Computed values

When monoclinic Mn3Sm2Sb4S12 in C2/m, no. 12 is calculated with optB86b-vdW (remark: 4f moments left out), the Mn spin moment is 4.01 μB.

When Bi2MnTe4 in R-3m is calculated with optB88-vdW, the Mn spin moment is 4.24 μB. Experiment gives it an ordered moment of 4.04 μB (for Mn, 10 K, neutron powder diffraction).